Calculated properties

According to PBEsol, trigonal Hf2TiC2N (P-3m1, no. 164) has a minimum optical phonon frequency ω_min at the Γ point (imaginary modes negative) of 107.4 cm-1, a linear CTE α_avg (300 K) of 5.632 10⁻⁶/K, a linear thermal expansion coefficient perpendicular to the c axis at 300 K of 5.728 10⁻⁶/K, a CTE ∥ c at 300 K of 5.441 10⁻⁶/K, a thermodynamic Grüneisen parameter γth at 300 K of 1.622 and a CP(T = 300 K) of 112.38 J/(mol K).
At the PET-OMAD-S (machine-learned potential) level, L12 Pt3Pb (Pm-3m) shows a minimum optical phonon frequency ω_min at the Γ point (imaginary modes negative) of 83.34 cm-1, a linear CTE α_avg (300 K) of 14.21 10⁻⁶/K, a thermodynamic Grüneisen parameter γth at 300 K of 3.287, a CP(T = 300 K) of 101.96 J/(mol K) and an entropy at 298.15 K of 185.08 J/(mol K).
According to PBEsol, fluorite-type LuH2 (Fm-3m, no. 225) has a minimum optical phonon frequency ω_min at the Γ point (imaginary modes negative) of 1000 cm-1, a linear CTE α_avg (300 K) of 5.862 10⁻⁶/K, a thermodynamic Grüneisen parameter γth at 300 K of 0.993, a CP(T = 300 K) of 32.28 J/(mol K) and an entropy at 298.15 K of 44.28 J/(mol K).
At the PET-OMAD-S (machine-learned potential) level, cubic RuAl (P213, no. 198) shows a minimum optical phonon frequency ω_min at the Γ point (imaginary modes negative) of 109.5 cm-1, a linear CTE α_avg (300 K) of 8.589 10⁻⁶/K, a thermodynamic Grüneisen parameter γth at 300 K of 1.845, a CP(T = 300 K) of 45.08 J/(mol K) and an entropy at 298.15 K of 51.80 J/(mol K).
At the PBEsol level, cubic Ti3Sb (Pm-3n, no. 223) shows a minimum optical phonon frequency ω_min at the Γ point (imaginary modes negative) of 97.48 cm-1, a linear CTE α_avg (300 K) of 9.490 10⁻⁶/K, a thermodynamic Grüneisen parameter γth at 300 K of 1.552, a CP(T = 300 K) of 99.48 J/(mol K) and an entropy at 298.15 K of 130.76 J/(mol K).
At the PBEsol level, In2ScN3 (P-3m1) shows a minimum optical phonon frequency ω_min at the Γ point (imaginary modes negative) of 107.1 cm-1, a linear CTE α_avg (300 K) of 9.638 10⁻⁶/K, a linear thermal expansion coefficient perpendicular to the c axis at 300 K of 9.368 10⁻⁶/K, a CTE ∥ c at 300 K of 10.18 10⁻⁶/K, a thermodynamic Grüneisen parameter γth at 300 K of 1.955 and a CP(T = 300 K) of 124.92 J/(mol K).
According to PET-OMAD-S (machine-learned potential), rhombohedral CdGeN2 (R-3m, no. 166) has a minimum optical phonon frequency ω_min at the Γ point (imaginary modes negative) of 89.07 cm-1, a linear CTE α_avg (300 K) of 10.53 10⁻⁶/K, a linear thermal expansion coefficient perpendicular to the c axis at 300 K of 15.40 10⁻⁶/K, a CTE ∥ c at 300 K of 0.765 10⁻⁶/K, a thermodynamic Grüneisen parameter γth at 300 K of 1.875 and a CP(T = 300 K) of 82.52 J/(mol K).
According to PET-OMAD-S (machine-learned potential), calcite-type InBO3 (R-3c, no. 167) has a minimum optical phonon frequency ω_min at the Γ point (imaginary modes negative) of 154.8 cm-1, a linear CTE α_avg (300 K) of 4.450 10⁻⁶/K, a thermodynamic Grüneisen parameter γth at 300 K of 0.804, a CP(T = 300 K) of 81.45 J/(mol K) and an entropy at 298.15 K of 79.80 J/(mol K).
At the PET-OMAD-S (machine-learned potential) level, tetragonal AlBP2 (P-4m2, no. 115) shows a minimum optical phonon frequency ω_min at the Γ point (imaginary modes negative) of 168.3 cm-1, a linear CTE α_avg (300 K) of 4.055 10⁻⁶/K, a linear thermal expansion coefficient perpendicular to the c axis at 300 K of 8.205 10⁻⁶/K, a CTE ∥ c at 300 K of -4.244 10⁻⁶/K, a thermodynamic Grüneisen parameter γth at 300 K of 0.680 and a CP(T = 300 K) of 74.80 J/(mol K).
At the PBEsol level, Al2NP (P3m1) shows a minimum optical phonon frequency ω_min at the Γ point (imaginary modes negative) of 145.5 cm-1, a linear CTE α_avg (300 K) of 4.618 10⁻⁶/K, a thermodynamic Grüneisen parameter γth at 300 K of 0.762, a CP(T = 300 K) of 76.16 J/(mol K) and an entropy at 298.15 K of 69.32 J/(mol K).
At the PBEsol level, hexagonal ZnTe (P63mc, no. 186) shows a minimum optical phonon frequency ω_min at the Γ point (imaginary modes negative) of 44.19 cm-1, a linear CTE α_avg (300 K) of 7.962 10⁻⁶/K, a linear thermal expansion coefficient perpendicular to the c axis at 300 K of 7.882 10⁻⁶/K, a CTE ∥ c at 300 K of 8.122 10⁻⁶/K, a thermodynamic Grüneisen parameter γth at 300 K of 0.839 and a CP(T = 300 K) of 48.36 J/(mol K). Measurements on ZnTe (F-43m) find a linear thermal expansion coefficient of 8.2 10⁻⁶/K (300 K), a linear thermal expansion coefficient of 8 10⁻⁶/K (300 K) and a heat capacity of 49.78 J/(mol K) (300 K, handbook value). Measurements on ZnTe (cubic, F-43m) find a linear thermal expansion coefficient of 8.19 10⁻⁶/K (283 K). Measurements on ZnTe (zincblende, F-43m) find a Grüneisen parameter of 0.07 (low-temperature limit, from thermal expansion).
According to PET-OMAD-S (machine-learned potential), Cu3Sn (Pm-3m) has a minimum optical phonon frequency ω_min at the Γ point (imaginary modes negative) of 100.3 cm-1, a linear CTE α_avg (300 K) of 24.11 10⁻⁶/K, a thermodynamic Grüneisen parameter γth at 300 K of 2.825, a CP(T = 300 K) of 102.28 J/(mol K) and an entropy at 298.15 K of 158.36 J/(mol K). As measured, Cu3Sn (orthorhombic, Cmcm) has a linear thermal expansion coefficient of 19 10⁻⁶/K (298 to 333 K). As measured, Cu3Sn (phase not stated) has a heat capacity of 101 J/(mol K) (298 K).